GaInSb2Te6 in Imm2 was studied in SevenNet-l3i5 (machine-learned potential) (remark: without LO-TO splitting), where its highest Γ-point phonon frequency equals 125 cm-1.
Within an estimate of Ce³⁺'s light (r2SCAN+U ΔSCF and a learned potential's force constants), K2LiYH6 in Fm-3m is found to have an estimated Ce³⁺ Stokes shift of 0.29 eV and an estimated spectral width of each of the two luminescence bands of trivalent cerium at 300 K of 320 meV.
Within SCAN+rVV10, Si substituting for As in Fe3As in Pm-3n (1 in 8) (remark: doubtful) is found to have a total magnetization of the cell of 60.28 Bohr magnetons.
Within DD-RSH-CAM, the point defect H_i in orthorhombic perovskite PrInO3 (remark: 4f levels left out) is found to have an ε(-/+) − Ev of 4.61 eV and an Ec − ε(-/+) of 0.64 eV.
Within r2SCAN, NiAuZn2 in I4/mmm is found to have a L* value of 76, an a* value of 7, a CIE 1976 b* coordinate of -4 and a CIELAB chroma C* of 8.
Within r2SCAN+U+rVV10, Fe2GeI8 in C2/m is found to have an energy above the convex hull of 129 meV atom⁻¹, a theoretical density of 4.65 g/cm3 and a ΔEf with SOC of -0.233 eV per atom.
Within PET-OMat-S (machine-learned potential), α-MnSO4 (-3.6% biaxial strain in the (001) plane) is found to have a V/N of 12.2 Å³ per atom. In experiments on unstrained MnSO4 (Cmcm), the volume is 12.09 Å³/atom (diffraction).
Within r2SCAN, K2PtO2 in Immm is found to have a calculated lowest direct energy gap with spin–orbit effects of 2.30 eV.
SiN2 in Pa-3 was studied in r2SCAN, where its r2SCAN-BTE phonon thermal conductivity at 300 K, maximised over all directions equals 216.65 W/mK.
Within r2SCAN, Ag4Au3Sn2 in C2/m is found to have a volume-normalised absorption cross-section of a small spherical particle in water over 400–700 nm of 17 μm²/μm³ and a volume-normalised absorption cross-section of a small spherical particle in water over 700–1350 nm of 2.5 μm²/μm³.
Pb4Se2STe in Cmmm was studied in LDA, where its softest optical mode frequency at q = 0 (negative if unstable) equals 28.24 cm-1.
Within r2SCAN, Ca2Mg2As2O in I4/mmm (at 600 K) is found to have a lattice thermal conductivity along the a axis of 4.3 W/mK, a b-axis lattice thermal conductivity of 4.3 W/mK and a lattice thermal conductivity along [001] of 2.3 W/mK.
Y2ScInN4 in Cmmm was studied in r2SCAN (remark: doubtful), where its ε(0) equals 92.5.
TlBi2PuO8 in C2/m was studied in HSE06, where its calculated Eg equals 1.27 eV.
The P 2p3/2 core level of CuGa3P2Se2 in P-4m2 was studied in HSE06, where its VBM-referenced binding energy (BE) equals 128.61 eV.
Within HSE06, Ti3Co in Immm (+3% shear strain between [100] and [001]) (remark: without LO-TO splitting) is found to have a highest Γ-point phonon frequency of 304 cm-1.
The point defect V_Bi in pyrochlore Bi2Pt2O7 (in equilibrium with the phases into which the crystal would decompose) was studied in r2SCAN with HSE06 band edges, where its formation energy at the VBM for charge state 0 equals 3.64 eV, its formation energy at the VBM for charge state -1 equals 3.66 eV, its formation energy at the VBM for charge state -2 equals 3.79 eV and its formation energy at the VBM for charge state -3 equals 3.98 eV.
Within r2SCAN and r2SCAN+rVV10, Ga2Te3 in Imm2 is found to have a max. EO coefficient rij of 13.1 pm/V, a largest EO figure of merit n³r of 396 pm/V and a max. EO figure of merit n³r/εr (εr parallel to the field) of 31.3 pm/V.
SmAg2In in Fm-3m was studied in r2SCAN, where its modulus of rigidity equals 26.6 GPa, its Young's modulus of elasticity equals 72.0 GPa, its lateral contraction ratio ν equals 0.35, its theoretical density equals 9.22 g/cm3, its bulk modulus B equals 82.6 GPa and its universal elastic anisotropy index equals 1.2.
Within MACE-MPA-0 (machine-learned potential), Zr6WPt in I4/mmm is found to have a single-crystal elastic constant C44 of 57.63 GPa, a polycrystalline Poisson's ratio ν (Hill average) of 0.354, a polycrystalline P-wave velocity of 4.438 km s⁻¹, a shear sound speed (polycrystalline) of 2.112 km s⁻¹ and a Debye temperature (elastic) of 257.4 K.
Within r2SCAN and HSE06, La2MnO2Se2 in Cmc21 is found to have an elastic constant C11 of 148 GPa, an elastic constant C12 of 54.8 GPa, an elastic constant C13 of 39.4 GPa, an elastic constant C22 of 120 GPa, an elastic constant C23 of 55.1 GPa and an elastic constant C33 of 98.7 GPa.
Within r2SCAN, La4Y5 in I4/mmm (remark: metallic, and in good metals electrons carry most of the heat) is found to have a B/G ratio of 1.46, a longitudinal speed of sound of 3.34 km s⁻¹, a speed of sound (transverse waves) of 2.00 km s⁻¹, an average sound speed v_avg of 2.21 km s⁻¹, a T_Debye of 200 K and a minimum phonon thermal conductivity of 0.38 W/mK.
Within r2SCAN+rVV10, CaInP in P3m1 is found to have a V/N of 25.6 Å³ per atom.
YbReSi2O7 in C2 was studied in r2SCAN, where its size of the spin moment per ytterbium atom with spin-orbit interaction included equals 0.34 Bohr magnetons and its size of the spin moment per rhenium atom with spin-orbit interaction included equals 1.25 Bohr magnetons.